DFT results

* diamond cubic Si (Fd-3m), Bi on Si's site next to Sb on Si's site: r2SCAN meta-GGA binding energy (energy released on pairing) for (Bi_Si–Sb_Si)^•• from Bi_Si^• + Sb_Si^• -0.49 eV
* Be2SnSiAs4 (I-4), Al on Si's site, in the growth that favours it most: r2SCAN with HSE06 band edges defect formation energy at the valence band maximum (q = 0) 0.44 eV, defect formation energy at the valence band maximum (q = -1) 0.47 eV
* layered antiperovskite Na4OI2: r2SCAN shifted to the HSE06 gap E_onset (direct absorption, α = 1/μm) 3.73 eV, calculated absorption onset relative to the band gap 0.07 eV, E_onset (direct absorption, α = 10/μm) 5.14 eV, α_direct at λ = 589 nm 0.00 per μm, photovoltaic efficiency limit of a 0.5 μm film from direct optical transitions 0.5 %
* EuPdCd(100) slab (Pnma, no. 62), Eu termination above Cd: r2SCAN meta-GGA direction-averaged surface stress (tensile positive) 0.9 N/m
* delta-AuSn, +2.4% biaxial strain in the (0001) plane: DFT (PBEsol) (remark: doubtful) ΔE vs. the undeformed cell 12.33 meV atom⁻¹
* Sc3MgNi (P21/m, no. 11): r2SCAN meta-GGA per-atom electron population of the occupied Sc(3d) states 1.9, occupied Sc 3d band centre relative to E_F -1.32 eV, per-atom electron population of the occupied Ni(3d) states 8.8, occupied Ni 3d band centre relative to E_F -2.36 eV
* MnRhIr6 (Fmmm, no. 69): MACE-MPA-0 (machine-learned potential) compression modulus 337 GPa
* Na3PaZr2Se6 (P-1, no. 2): r2SCAN meta-GGA occupied Se 4p band centre relative to E_F -3.94 eV
* CuSiPS (P3m1, no. 156): r2SCAN+rVV10 atomic volume 17.5 Å³/atom
* Ni2Bi3 (R-3c, no. 167): r2SCAN meta-GGA unscreened plasma frequency 4.04 eV, rms Fermi velocity ⟨v_F²⟩^(1/2) 5.02 ×10⁵ m/s, product of resistivity and mean free path 16.0 ×10⁻¹⁶ Ω m², lowest Drude plasma frequency 4.02 eV, maximum Drude plasma frequency 4.09 eV, ρλ product along the best axis 15.7 ×10⁻¹⁶ Ω m²
* Sr2Pt4InBi3 (P-4m2): r2SCAN+rVV10 Sr-4d N(E_F) per eV per Sr atom 0.47, Pt-5d N(E_F) per eV per Pt atom 0.36, In-5s N(E_F) per eV per In atom 0.076, In-5p N(E_F) per eV per In atom 0.50, Bi-6s N(E_F) per eV per Bi atom 0.062, Bi-6p N(E_F) per eV per Bi atom 0.48
* Ti4Ta4W3(110) slab (C2/m, no. 12), 13.4 Å film: EAM (force field) surface energy σ 2.06 J/m^2
* Y4AuAsTe2 (P2/m): r2SCAN+rVV10 DOS(E_F) 0.62 per eV per atom
* ZnIn2Te2Se2 (P1, no. 1), at 300 K: r2SCAN+rVV10 wavenumber below which modes carry 50% of the heat in a polycrystal with 100 nm grains 37 cm⁻¹, wavenumber below which modes carry 90% of the heat in a polycrystal with 100 nm grains 66 cm⁻¹
* Sr2Ni4BiSb3 (P-4m2, no. 115): r2SCAN meta-GGA unscreened plasma frequency 3.45 eV, rms Fermi velocity ⟨v_F²⟩^(1/2) 4.29 ×10⁵ m/s, product of resistivity and mean free path 19.2 ×10⁻¹⁶ Ω m², lowest Drude plasma frequency 2.22 eV, maximum Drude plasma frequency 3.93 eV, ρλ product along the best axis 15.2 ×10⁻¹⁶ Ω m²
* Te2SO7 (Pmn21, no. 31), scheme: MBD, parts: layers: HSE06+MBD (on r2SCAN+D4's structures) HSE06+MBD exfoliation energy 38.6 meV/Å²
* beta-Ga2O3 (C2/m), Be on Ga's site next to interstitial Li: r2SCAN meta-GGA E(+/0) - E_VBM -0.24 eV
* alpha-platinum dioxide (P-3m1, no. 164): GW (G₀W₀@r2SCAN) calculated min. direct gap 3.35 eV, QP renormalization factor Z_VBM 0.74, quasiparticle weight at the conduction band minimum 0.76, calculated band gap with SOC 2.79 eV, calculated minimum direct band gap with spin-orbit coupling 3.32 eV [observed: PtO2 (P-3m1): band gap 1.8 eV (nanostructure, quoted from Jin et al.)]
* NiSb(10-10) (P63/mmc) grown on Sr2Ru3O10(110) (C2/m): r2SCAN+rVV10 W_sep 1.75 J/m^2, d_min (film–substrate) 1.94 Å, ΔΦ (NiSb relative to Sr2Ru3O10) -0.987 eV
* ScAuZnIn (F-43m, no. 216): r2SCAN meta-GGA optical absorption per unit volume of a small spherical particle in water between 400 and 700 nm 16 μm²/μm³, optical absorption per unit volume of a small spherical particle in water between 700 and 1350 nm 3.7 μm²/μm³
* Y2ZrIn (P4/mmm): r2SCAN meta-GGA per-atom electron population of the occupied Y(4d) states 2.1, occupied Y 4d band centre relative to E_F -1.43 eV, per-atom electron population of the occupied Zr(4d) states 3.0, occupied Zr 4d band centre relative to E_F -1.03 eV, per-atom electron population of the occupied In(5s) states 1.2, occupied In 5s band centre relative to E_F -5.76 eV
* Ca2Pt4CuGa3 (P-4m2, no. 115): r2SCAN meta-GGA real part of the relative permittivity at 633 nm -7.6, ε_2 at 633 nm 17
* quartz-type BAsO4 (P3121): HSE06 hybrid DFT calculated band gap E_g 6.57 eV
* Rb3KSe2 (P-4m2, no. 115): r2SCAN meta-GGA (remark: without LO-TO splitting) highest phonon wavenumber at q = 0 (without LO–TO splitting) 117 cm⁻¹